ScNbO4 in Cmmm, #65, [100] axis strained uniaxially by +0.8% by DFT (r2SCAN) => atomic volume 12.2 Å³ per atom
Sc3AlO6 in R-3, #148 by r2SCAN0 => ε(0) 11.9
AgTa4S8 in P6_3/mmc, #194 by r2SCAN, quasi-harmonic to first order => mean linear thermal expansion coefficient at 300 K from r2SCAN 16.1 ×10⁻⁶ K⁻¹, r2SCAN-calculated mean Grüneisen constant at 300 K 1.11, thermal pressure coefficient αK_T at 300 K calculated with r²SCAN 2.06 MPa/K, coefficient of thermal expansion αa in the a direction at 300 K calculated with r2SCAN 5.9 ×10⁻⁶ K⁻¹, αb (300 K, r2SCAN) 5.9 ×10⁻⁶ K⁻¹, r²SCAN linear thermal expansion coefficient αc at 300 K 36.5 ×10⁻⁶ K⁻¹
CaSb2RuO6 in R3, #146, [0001] axis strained uniaxially by -3% by DFT-PBEsol => atomic volume 13.7 Å³ per atom
RuIrO4 in Cmmm, #65 by DFT (r2SCAN) => B/G 2.64, longitudinal sound velocity 6.75 km s⁻¹, transverse wave speed cT 3.39 km s⁻¹, average sound velocity 3.80 km s⁻¹, Debye temperature 516 K, theoretical minimum κL 1.6 W/(m K)
Cs2HgI4 in P2_1/m, #11 by r2SCAN+rVV10 => bulk elastic modulus 11 GPa
Ba2InSbSe5 in Cmc2_1, #36 by DFT (LDA) => a-axis lattice constant 4.239 Å, unit-cell edge length b 18.654 Å, c-axis length 12.833 Å [measured: a = 4.305, b = 18.968, c = 13.034 Å (153 K, diffraction, on the paper's own axes)]
Ta6Nb in R-3, #148 by DFT (r2SCAN) => stiffness coefficient c15 -2.8 GPa
Ag6TeO6 in R-3 by r2SCAN + SOC (remark: The undoped crystal's own electrons and holes change the coefficient by 10 μV/K or more up to 10¹⁹ per cm³ at 600 K and up to 10²⁰ at 900 K, and the second set's often at heavier doping and lower temperature too. Those values, of which some even have their sign reversed, hang on the gap, and on giving electrons and holes the same relaxation time. r2SCAN usually makes a gap too narrow. HSE06 gives these bands a gap of 1.20 eV) => thermoelectric power of the undoped crystal at 300 K -316 μV/K, thermoelectric power of the undoped crystal at 600 K -190 μV/K, thermoelectric power of the undoped crystal at 900 K -157 μV/K
Ba2Ag in I4/mmm, #139 by DFT (r2SCAN) => min. optical phonon freq. at Γ (imag. as negative) 49.48 1/cm
a-S-Ge-Te (30 at.% Ge and 21 at.% Te, balance S) by r2SCAN+rVV10 (remark: a learned potential made the glass; its conductivities tend to be high) => minimum thermal conductivity κ_min at 300 K from the Cahill model 0.30 W/(m K), Cahill–Pohl κ_min in the high-temperature limit 0.30 W/(m K), longitudinal sound speed cL 2.46 km s⁻¹, shear sound velocity 1.38 km s⁻¹
CuAl2AsSe2 in I-4m2, #119, mobile electrons by HSE06 + SOC => S at carrier concentration 1e+18 cm⁻³ and T = 900 K -495 μV/K, S at carrier concentration 1e+19 cm⁻³ and T = 900 K -305 μV/K, S at carrier concentration 1e+20 cm⁻³ and T = 900 K -162 μV/K
Cs2HgGe2 in C2/m, #12 by r2SCAN+rVV10 => calculated band-gap energy 0.00 eV
NbPd4Pt4 in I4/mmm, #139 by DFT (r2SCAN) => spectral reflectance R(λ) at 450 nm 68 %, spectral reflectance R(λ) at 550 nm 65 %, spectral reflectance R(λ) at 633 nm 63 %, spectral reflectance R(λ) at 650 nm 64 %
SrCu2Ge2 in I4/mmm, #139 by DFT (r2SCAN) => volume-specific absorption cross-section σ_abs/V of a small sphere in H₂O (400–700 nm) 17 μm²/μm³, volume-specific absorption cross-section σ_abs/V of a small sphere in H₂O (700–1350 nm) 12 μm²/μm³
Sr2Ni2Ir in C2/c by DFT (r2SCAN) => spectral reflectance R(λ) at 450 nm 46 %, spectral reflectance R(λ) at 550 nm 46 %, spectral reflectance R(λ) at 633 nm 48 %, spectral reflectance R(λ) at 650 nm 49 %
Mg0.5Mn0.5Se in F-43m, random alloy by r2SCAN+rVV10 => atomic volume 25.4 Å³ per atom
zircon-type TbPO4 by B3LYP => formation enthalpy -3.26 eV/atom [measured: formation enthalpy = -1969 kJ/mol, or -3.401 eV/atom (powder, 298.15 K, oxide-melt solution calorimetry)]
Cs2SnSe2S in C2/m, #12 by r2SCAN+rVV10 => energy above the convex hull 0.0 meV atom⁻¹, cohesive energy 3.38 eV/atom, ρ 4.15 g/cm^3, formation energy per atom including spin-orbit coupling -1.128 eV/atom
BiCu2O4(211) surface in I4_1/a, #88, outermost layer BiO, subsurface O and, on the other side, outermost layer O, subsurface Cu by DFT (r2SCAN) => surface energy averaged over both terminations 0.83 J m-2, azimuthally averaged mean surface stress (tensile > 0) 1.3 N/m
Ti6Ni16Ge7 in Fm-3m by DFT (r2SCAN) => formation enthalpy -0.50 eV/atom
La4Cu4O4SeS3 in P4mm by DFT (r2SCAN) => effective mass of holes in the a–b plane 0.80 mₑ, c-axis hole effective mass 4.3 mₑ
Zn2TeSe in P-4m2, N on Se's site, in the growth that favours it most by r2SCAN+rVV10 with HSE06 band edges => formation energy in the 0 charge state with the Fermi level at the valence band maximum 2.53 eV, formation energy in the -1 charge state with the Fermi level at the valence band maximum 2.60 eV
RbSnSe2S in P-1, #2, at T = 300 K by r2SCAN+rVV10 => cubic anharmonic force as a percentage of the harmonic force at classical thermal displacements 20, percent of heat-carrying phonon scattering due to four-phonon processes 18, percentage of κ_lat carried by phonon coherences 19